ruthenium (0001)/Hf5Te4 (110) | r2SCAN+rVV10 | work of separation: 2.50 J/m² | shortest distance across: 2.56 Å | contact potential: 1.65 eV
HfNb2Pt (P42/mmc) | r2SCAN meta-GGA | phonon-limited resistivity at 300 K: 43.4 μΩ cm
Ca2MnO4 (I41/acd), (001) surface, ending in O over Ca, from the bulk band edges | r2SCAN+U | surface electron affinity: 2.81 eV
AgGa2AsSe2 (I-4m2) | HSE12 | computed smallest direct gap: 1.183 eV
Ba2Cu2ThS5 (C2/m), (10-1) surface | r2SCAN meta-GGA | surface ionization energy: 4.94 eV
hexagonal TmFeO3 (P63cm) | r2SCAN+U | shear modulus: 81.5 GPa | Young's modulus: 213 GPa | Poisson ratio: 0.30 | density: 7.50 g/cm³ | hydrostatic bulk modulus: 180 GPa | universal anisotropy index: 0.19; vs observed: TmFeO3 (orthorhombic perovskite, Pnma): density = 8.15 g/cm³
BaSrMgAs2 (Cmc21), under 0.5 GPa | SG4 | computed band gap: 0.81 eV
rock-salt niobium nitride (100)/ScNiSb (100) | r2SCAN+rVV10 (remark: this method failed a lab check: work of separation) | work of separation: 1.72 J/m²
Na2ZnGe (Cmcm) | HSE06 + spin-orbit coupling | undoped conductivity over relaxation time (a, 300 K): 4.2 ×10¹⁸ per Ω m s | undoped conductivity over relaxation time (a, 600 K): 6.4 ×10¹⁸ per Ω m s | undoped conductivity over relaxation time (a, 900 K): 9.0 ×10¹⁸ per Ω m s | undoped conductivity over relaxation time (b, 300 K): 1.3 ×10¹⁸ per Ω m s | undoped conductivity over relaxation time (b, 600 K): 2.0 ×10¹⁸ per Ω m s | undoped conductivity over relaxation time (b, 900 K): 3.0 ×10¹⁸ per Ω m s
EuCuOSe (P4/nmm) | HSE06 hybrid DFT | computed band gap: 0.00 eV
MgV4O9 (P4/n) | r2SCAN+U | density: 3.84 g/cm³
SrSiO3 (P-1), point defect N_O, 2i site at (0.44, 0.69, 0.86) | r2SCAN with HSE06 band edges | zero phonon line (electron capture at charge 0): 3.69 eV | relaxation energy (electron capture at charge 0): 1.38 eV | mean phonon energy (electron capture at charge 0): 81 meV | lower bound on the Huang Rhys factor (electron capture at charge 0): 17.1 | emission peak if radiative (electron capture at charge 0): 2.30 eV
gold (110)/YAG (110) | r2SCAN+rVV10 | shortest distance across: 2.09 Å
Fe4Ni15Ge (P4/mmm) | r2SCAN meta-GGA | electrons per atom (filled shells, Ge 4p): 3.2 | band centre from the Fermi level (filled shells, Ge 4p): -5.03 eV
La2Ir2Cu (Immm) | PBEsol + spin-orbit coupling | electron phonon coupling lambda: 0.62 | three lowest branches share of lambda: 49 % | superconducting temperature: 1.6 K | superconducting temperature anisotropic: 1.7 K | superconducting temperature by McMillan's formula: 1.7 K | superconducting temperature by Allen and Dynes formula: 1.8 K
CrZrO4 (P2/c) | r2SCAN+U | distance to the next valence band of its spin: 0.30 eV
Ba2(BO3)Br (P-3m1), point defect Va_Br, at the defect's most favorable μ limit | r2SCAN with HSE06 band edges | formation energy with Fermi level at valence band top (charge +1): -2.79 eV | formation energy with Fermi level at valence band top (charge 0): 0.34 eV | formation energy with Fermi level at valence band top (charge -1): 4.70 eV | formation energy with Fermi level at valence band top (charge -2): 9.96 eV | formation energy with Fermi level at valence band top (charge -3): 15.30 eV
Ca6Sn2NS (Fm-3m), point defect Al_Sn, on 1 of 8 sublattice sites | DFT-LDA (remark: doubtful) | substitution energy: 1.98 eV
TlCaFeCl5 (C2/c) | r2SCAN+U+rVV10 | electrons per atom (filled shells, Tl 6s): 2.0 | band centre from the valence band top (filled shells, Tl 6s): -3.36 eV | electrons per atom (filled shells, Tl 6p): 0.7 | electrons per atom (filled shells, Fe 3d): 6.2 | band centre from the valence band top (filled shells, Fe 3d): -3.61 eV | electrons per atom (filled shells, Cl 3p): 5.6
Sc5HfZn4 (P4/mmm) | r2SCAN meta-GGA | resistivity times mean free path along worst axis: 35.6 ×10⁻¹⁶ Ω m²
Ti5CuSb3 (P63/mcm) | r2SCAN meta-GGA | quadrupole coupling size (Sb): 81.1 MHz | highest NQR line (Sb): 21.9 MHz
anosovite-type Ta3N5 | HSE06 hybrid DFT | formation energy: -1.15 eV per atom; vs observed: formation enthalpy = -849.8 kJ/mol (powder, high-temperature oxide melt drop solution calorimetry)
Ta2Fe (P-3m1) | r2SCAN meta-GGA | mean Bader basin volume (Ta): 16.2 Å³ | mean Bader basin volume (Fe): 14.5 Å³
FrYZnSe3 (Cmcm) | r2SCAN+rVV10 | mean Bader basin volume (Fr): 41.7 Å³ | mean Bader basin volume (Y): 14.9 Å³ | mean Bader basin volume (Zn): 14.3 Å³ | mean Bader basin volume (Se): 37.1 Å³
Mg3TeSe2 (Cc), Mg vacancy, site 4a at 0.03 0.41 0.02 | r2SCAN+rVV10 with HSE06 band edges | emission width at 300 K (hole capture at charge -2): 0.34 eV
tetragonal TaNi3, (100) plane strained biaxially by -2.4% | DFT (PBEsol) | density of states within about 0.2 eV of the Fermi level: 0.384 states/eV per atom | mean Fermi velocity: 4.339 10⁵ m/s | energy relative to the unstrained cell: 14.20 meV/atom | mean in-plane stress, positive in tension: -8.258 GPa
CsPoF6 (R-3m) | r2SCAN meta-GGA | mean Bader charge (Cs): 0.96 e | mean Bader charge (Po): 3.05 e | mean Bader charge (F): -0.67 e
Ca3La3(BO3)5 (P63mc), neutral point defect Va_O, Wyckoff position 6c at (0.08, 0.92, 0.98), O-rich limit | r2SCAN meta-GGA | unrelaxed formation energy: 6.39 eV | change of net moment: 0.0 μB
Ba4Pt (Cmce) | r2SCAN+rVV10 | magnetisation: 0.014 T | spin polarisation at Fermi level: -7 %
AgGa3P2Se2 (P-4m2) | TASK | computed excess of the least direct gap over the band gap in TASK: 0.00 eV
Cu2CdSnSe2S2 (Fmm2), Al on Sn's site, in the growth that favours it most | r2SCAN with HSE06 band edges | formation energy with Fermi level at valence band top (charge 0): 1.01 eV | formation energy with Fermi level at valence band top (charge -1): 1.06 eV
Zr2Ti5Ni2Al (P4/mbm) | r2SCAN meta-GGA | field gradient Vzz (Zr): -4.46 ×10²¹ V/m² | field gradient's asymmetry (Zr): 0.31 | quadrupole coupling size (Zr): 19.0 MHz | highest NQR line (Zr): 5.59 MHz | field gradient Vzz (Ni): 7.50 ×10²¹ V/m² | field gradient's asymmetry (Ni): 0.15